First-principles data

| Crystal | Symmetry | Case | Functional | Result | measured |
|---|---|---|---|---|---|
| cubic strontium aluminum tantalate | Fm-3m | lattice fixed to that of Ba2AlTaO6 | r2SCAN+D3(BJ) | static permittivity 34.9 | unstrained Sr(Al0.5Ta0.5)O3 (cubic, Fm-3m): static permittivity = 11.78 (ordered) |
| orthorhombic ordered Hg0.2Zn0.8S0.8Se0.2 (100) | Imm2 | t_film = 3.9 Å | DFT (r2SCAN) | calculated smallest direct gap 2.311 eV | - |
| monoclinic K3CoRh2Se6 | C2/m | - | DFT (r2SCAN) | volume 22.3 Å³/atom | - |
| cubic Hg3Te2Cl2 | I213 | - | hybrid DFT (HSE06) | calculated band gap 2.78 eV | band gap = 2.6 eV |
| monoclinic Mg2Al5 | C2/c | - | DFT (r2SCAN) | permittivity at 633 nm (ε1) -50; permittivity at 633 nm (ε2) 19 | - |
| La6SnSe3S2 | C2/m | - | r2SCAN+rVV10 | permittivity at 633 nm (ε1) 1.1; permittivity at 633 nm (ε2) 5.9 | - |
| KHgAuSnTe4 | C2 | - | DFT (r2SCAN) | energy of formation -0.44 eV/atom | - |
| rhombohedral ordered In0.8Al0.2As0.8Sb0.2 | R3m | - | hybrid DFT (HSE06) | calculated smallest direct gap 0.520 eV; hole mass (harmonic mean over directions) 0.098 m_e | - |
| Ia-3 Lu2O3(110) on P-3m1 Pr2O3(0001) | - | - | r2SCAN+rVV10 | work of separation 1.49 J/m²; shortest distance across 2.10 Å; interface dipole -0.694 eV | - |
| trigonal Hf3SSeTe4 | P3m1 | - | rev-vdW-DF2 | density of states within about 0.2 eV of the Fermi level 0.197 states/eV per atom | - |
| KLaAg2I6 | R3 | - | DFT-PBEsol | mean electron mass 0.47 m_e | - |
| rhombohedral SrPt(BO3)2 | R-3 | T = 300 K | DFT (r2SCAN) | lattice thermal conductivity within one 100 nm grain (a) 7.7 W/(m K); lattice thermal conductivity within one 100 nm grain (b) 7.7 W/(m K); lattice thermal conductivity within one 100 nm grain (c) 3.2 W/(m K) | - |